{"compound": "calciotantite (Ta4CaO11)", "method": "r²SCAN", "average volume per atom [Å3/atom]": 12.9, "experiment": "volume = 12.84 Å³/atom (diffraction)"}
{"compound": "Zn6SeSTe4", "space_group": "#143", "method": "r²SCAN", "average volume per atom [Å3/atom]": 25.9}
{"compound": "B2 AuMg", "method": "r²SCAN", "average volume per atom [Å3/atom]": 17.4, "experiment": "volume = 17.48 Å³/atom (diffraction)"}
{"compound": "3R-AlCuO2", "system": "+1% biaxial strain in the (0001) plane", "method": "PBEsol+D3", "average volume per atom [Å3/atom]": 9.9, "experiment": "unstrained AlCuO2 (R-3m): volume = 10.04 Å³/atom (diffraction)"}
{"compound": "Cu2Li3O4", "space_group": "#12", "method": "r²SCAN", "average volume per atom [Å3/atom]": 9.7, "experiment": "volume = 9.74 Å³/atom (diffraction)"}
{"compound": "low cristobalite (SiO2)", "system": "at 6 GPa", "method": "DFT-LDA", "average volume per atom [Å3/atom]": 11.0, "experiment": "SiO2 (P41212) at ambient pressure: volume = 14.40 Å³/atom (338 K, diffraction)"}
{"compound": "NaGeTaO5", "space_group": "#15", "method": "r2SCAN+rVV10", "average volume per atom [Å3/atom]": 12.6, "experiment": "volume = 12.75 Å³/atom (diffraction)"}
{"compound": "Hf2Ti3SiCN3", "space_group": "Imm2", "method": "PET-MAD-S 1.6 (machine-learned potential)", "average volume per atom [Å3/atom]": 12.8}
{"compound": "NiLaC2", "space_group": "#38", "method": "GGA-PBEsol", "average volume per atom [Å3/atom]": 13.5}
{"compound": "hexagonal ReB2", "space_group": "P63/mmc", "method": "GGA-PBE", "average volume per atom [Å3/atom]": 9.2, "experiment": "volume = 9.08 Å³/atom (diffraction)"}
{"compound": "B2 NiAl", "space_group": "Pm-3m", "method": "LAK", "average volume per atom [Å3/atom]": 12.0, "experiment": "volume = 11.96 Å³/atom (diffraction)"}
{"compound": "RuNi2Li3O6", "space_group": "#5", "method": "r2SCAN+U", "average volume per atom [Å3/atom]": 8.8}
{"compound": "WC-type NbN", "space_group": "#187", "system": "+1% uniaxial strain along [11-20]", "method": "GGA-PBEsol", "average volume per atom [Å3/atom]": 10.7, "experiment": "unstrained NbN (P-6m2): volume = 10.44 Å³/atom (diffraction)"}
{"compound": "Sr4SiI4", "space_group": "C2/m", "method": "r2SCAN+rVV10", "average volume per atom [Å3/atom]": 40.1}
{"compound": "SrGa2P2", "space_group": "P63/mmc", "method": "r²SCAN", "average volume per atom [Å3/atom]": 22.4}
{"compound": "MoTaCN", "space_group": "#156", "method": "r²SCAN", "average volume per atom [Å3/atom]": 10.7}
{"compound": "cubic ZrN", "method": "SevenNet-l3i5 (machine-learned potential)", "average volume per atom [Å3/atom]": 12.3, "experiment": "volume = 11.99 Å³/atom (diffraction)"}
{"compound": "β-LiAl", "space_group": "Fd-3m", "method": "PET-OMAD-S (machine-learned potential)", "average volume per atom [Å3/atom]": 15.8}
{"compound": "Ruddlesden-Popper Ba2SnO4", "space_group": "I4/mmm", "system": "+0.8% uniaxial strain along [001]", "method": "optB88-vdW", "average volume per atom [Å3/atom]": 17.3, "experiment": "unstrained Ba2SnO4 (I4/mmm): volume = 16.17 Å³/atom (diffraction)"}
{"compound": "WZrN", "space_group": "#129", "method": "SevenNet-l3i5 (machine-learned potential)", "average volume per atom [Å3/atom]": 14.5}
{"compound": "W2Ti", "space_group": "#164", "method": "GGA-PBEsol", "average volume per atom [Å3/atom]": 15.6}
{"compound": "SrCa3Zn2N4", "space_group": "Amm2", "method": "DFT-LDA", "average volume per atom [Å3/atom]": 15.9}
{"compound": "SnCs2Br5Cl", "space_group": "#107", "method": "GGA-PBEsol", "average volume per atom [Å3/atom]": 34.5}
{"compound": "wurtzite InN", "system": "+1.5% biaxial strain in the (0001) plane", "method": "revPBE+D3(BJ)", "average volume per atom [Å3/atom]": 16.0, "experiment": "unstrained InN (P63mc): volume = 15.39 Å³/atom (diffraction)"}
{"compound": "Na2MgZnAs2", "space_group": "P-4m2", "method": "GGA-PBEsol", "average volume per atom [Å3/atom]": 21.1}
{"compound": "ordered Ga0.75Al0.25As", "space_group": "#115", "method": "GFN1-xTB (tight binding)", "average volume per atom [Å3/atom]": 23.4}
{"compound": "La2Cu2Pb", "space_group": "P4/mbm", "method": "r²SCAN", "average volume per atom [Å3/atom]": 24.7}
{"compound": "zinc-blende InP", "method": "GGA-PBE", "average volume per atom [Å3/atom]": 26.4, "experiment": "volume = 25.27 Å³/atom (diffraction)"}
{"compound": "ZrAg2Tl2Te4", "space_group": "#21", "method": "r2SCAN+rVV10", "average volume per atom [Å3/atom]": 32.2}
{"compound": "cubic antiperovskite AuCa3N", "method": "r2SCAN+rVV10", "average volume per atom [Å3/atom]": 21.9, "experiment": "volume = 22.42 Å³/atom (diffraction)"}
{"compound": "Au2YLa", "space_group": "#38", "method": "r²SCAN", "average volume per atom [Å3/atom]": 25.8}
{"compound": "MoKO2N", "space_group": "#57", "method": "r2SCAN+rVV10", "average volume per atom [Å3/atom]": 16.6}